Calculated properties

DFT-r2SCAN predicts that YbNiIr (space group Imma, No. 74) has an atomic volume of 16.1 Å³/atom.
r2SCAN+rVV10 gives La6Bi3SbTe2 (space group C2/m, No. 12) an atomic volume of 35.2 Å³/atom.
DFT-r2SCAN gives Zn7In5N8 (space group P3m1, No. 156) an atomic volume of 15.7 Å³/atom.
PET-OMat-S (machine-learned potential) gives Ag2ZnSnS4 (space group I-42m) an atomic volume of 23.5 Å³/atom.
r2SCAN+U predicts that CrW3(PO4)6 (space group P1) has an atomic volume of 13.6 Å³/atom.
DFT-r2SCAN gives SrNi5Si2 (space group Immm, No. 71) an atomic volume of 14.0 Å³/atom.
r2SCAN+rVV10 predicts that FrNi2Te3 (space group P-3m1) has an atomic volume of 31.1 Å³/atom.
r2SCAN+rVV10 gives Ag2Sn2Ge3P6 (space group I-42m, No. 121) an atomic volume of 21.5 Å³/atom.
DFT-r2SCAN predicts that a random alloy of Y0.208Lu1.792O3 (space group Ia-3) has an atomic volume of 14.0 Å³/atom.
DFT-PBEsol gives MgCd2S3 (space group Cmc2_1, No. 36) an atomic volume of 23.9 Å³/atom.
DFT-r2SCAN predicts that ScCoC2 (space group P4/nmm) has an atomic volume of 10.0 Å³/atom.
DFT-r2SCAN predicts that PdSiSe (space group Pca2_1, No. 29) has an atomic volume of 17.9 Å³/atom.
DFT-r2SCAN predicts that ErPdAs (space group Pnma, No. 62) has an atomic volume of 18.7 Å³/atom.
DFT-r2SCAN predicts that NiPd3Pt12 (space group P4/mmm, No. 123) has an atomic volume of 14.9 Å³/atom.
DFT-r2SCAN gives Ag2Ga2SSe3 (space group C2, No. 5) an atomic volume of 23.9 Å³/atom.
DFT-r2SCAN gives Zr3BSe2 (space group P6_3/mmc, No. 194) an atomic volume of 18.4 Å³/atom.
DFT (LDA) gives ilmenite magnesium titanate (+2% biaxial strain in the (11-20) plane) an atomic volume of 10.3 Å³/atom. Measurements on unstrained MgTiO3 (R-3) find a volume of 10.26 Å³/atom (diffraction).
DFT-r2SCAN gives Cs2LiVO4 (space group Cmc2_1, No. 36) an atomic volume of 18.9 Å³/atom. As measured, Cs2LiVO4 (Cmc21) has a volume of 19.02 Å³/atom (diffraction).
PET-MAD-S 1.6+D3(BJ) (machine-learned potential) predicts that strontium thioaluminate (space group I422, No. 97) has an atomic volume of 23.1 Å³/atom.
rev-vdW-DF2 gives Pt3ZrTeSe7 (space group P3m1, No. 156) (at 1 GPa) an atomic volume of 22.0 Å³/atom.
DFT-r2SCAN predicts that Ti4Co3IrRh4 (space group P2/c) has an atomic volume of 13.4 Å³/atom.
r2SCAN+D3(BJ) predicts that tungsten diselenide (space group P-6m2, No. 187) (+3% biaxial strain in the (0001) plane) has an atomic volume of 22.2 Å³/atom. When unstrained WSe2 (P63/mmc) is measured, the volume is 20.15 Å³/atom (diffraction).
DFT-HSE06 predicts that Zn2BeSi3N6 (space group Pna21) has an atomic volume of 9.6 Å³/atom.
DFT-r2SCAN gives La2Pt5Ga3 (space group Ibam, No. 72) an atomic volume of 19.6 Å³/atom.
r2SCAN+rVV10 predicts that YbInBr4 (space group P2/m, No. 10) has an atomic volume of 32.8 Å³/atom.
PET-OMat-S+D3(BJ) (machine-learned potential) gives SrMg5P4 (space group P-3m1, No. 164) an atomic volume of 20.6 Å³/atom.
DFT-r2SCAN gives U2NpPuS4 (space group P-1, No. 2) an atomic volume of 22.1 Å³/atom.
DFT-r2SCAN gives La3Mg (space group C2/m) an atomic volume of 33.7 Å³/atom.
DFT-HSE06 predicts that TlScCdF6 (space group P312, No. 149) has an atomic volume of 19.2 Å³/atom.
DFT-r2SCAN gives beta-K2SO4-type barium orthosilicate an atomic volume of 16.0 Å³/atom. Measurements on Ba2SiO4 (Pnma) find a volume of 15.84 Å³/atom (diffraction).
r2SCAN+rVV10 predicts that pyridine iodine monochloride (space group P-1, No. 2) has an atomic volume of 13.8 Å³/atom. Experimentally, it has a volume of 14.76 Å³/atom (295 K, diffraction).
DFT-r2SCAN gives YNi2RuB (space group P4/mmm, No. 123) an atomic volume of 13.2 Å³/atom.